Crystal  Symmetry  System  Theory  Remark  Result  observed
Zn2InGa2  P4/mbm, No. 127  -  r²SCAN  -  electrons per atom (filled shells, Ga 4s) 1.5; band centre from the Fermi level (filled shells, Ga 4s) -5.53 eV; electrons per atom (filled shells, Ga 4p) 2.4; band centre from the Fermi level (filled shells, Ga 4p) -3.93 eV  -
MgAuGa  Pnma, No. 62  -  r²SCAN  -  volume 18.0 Å³/atom  MgAuGa (P-62m): volume = 17.62 Å³/atom (296 K, diffraction)
Cs4Au2PBi  Amm2  -  MS0  -  computed smallest direct gap 1.340 eV  -
AgGaTe2  R-3m, No. 166  -  PET-MAD-S 1.6 (machine-learned potential)  -  volume 24.9 Å³/atom  AgGaTe2 (I-42d): volume = 29.51 Å³/atom (diffraction)
ordered Pt2Ge0.5Si0.5  P4/mmm, No. 123  -  HSE  -  lowest optical phonon at the zone centre (negative if imaginary) 73.28 cm⁻¹  -
TiNbSiC  P-3m1, No. 164  -  r2SCAN+rVV10  -  volume 13.3 Å³/atom  -
NiHfAsO6  P4_2nm, No. 102  -  r2SCAN+U  -  Curie Weiss temperature 53 K  -
SbPS4  P-1, No. 2  Te_{Sb}, 2i site at (0.14, 0.98, 0.34), under the growth conditions most favorable for the defect  r2SCAN+rVV10 with HSE06 band edges  -  formation energy with Fermi level at valence band top (charge +1) -0.81 eV; formation energy with Fermi level at valence band top (charge 0) 0.46 eV; formation energy with Fermi level at valence band top (charge -1) 1.79 eV  -
NaLi2ErO3  P21/c  (100) surface  r²SCAN  4f levels left out  surface ionization energy 4.12 eV  -
LiCa6Ni5N6  P2/m, No. 10  double counting: fixed, bands: r2scan, kelvin: 600  r2SCAN+DMFT at 600 K with a fixed double counting  -  magnetic ions' share of the states at the poorer edge of the gap by DMFT, taken as 0 if there is no gap or a wide band sets it 0.00 %  -
Ag3HfF8  Pm-3m, No. 221  -  r²SCAN  -  colour CIELAB (L*) 32; colour CIELAB (a*) -1; colour CIELAB (b*) -6; colour CIELAB (C*) 6  -
ZrAu4Al2  Pnma  -  r²SCAN  -  formation energy -0.48 eV/atom  -
ScMoSi62  R3m, No. 160  -  HSE  -  computed band gap 0.77 eV  -
CaZrCo4P4  P4/mmm, No. 123  -  r2SCAN with spin–orbit coupling  -  spin magnetisation 0.25 T  -
C22H18CuEr2N2O18  P-1  -  HSE  4f levels left out  computed band gap 4.12 eV  -
MnPt2Zn  I4/mmm, No. 139  -  r²SCAN  -  electrons per atom (filled shells, Mn 3d) 5.5; band centre from the Fermi level (filled shells, Mn 3d) -3.34 eV; electrons per atom (filled shells, Pt 5d) 9.2; band centre from the Fermi level (filled shells, Pt 5d) -3.66 eV; electrons per atom (filled shells, Zn 3d) 10; band centre from the Fermi level (filled shells, Zn 3d) -7.55 eV  -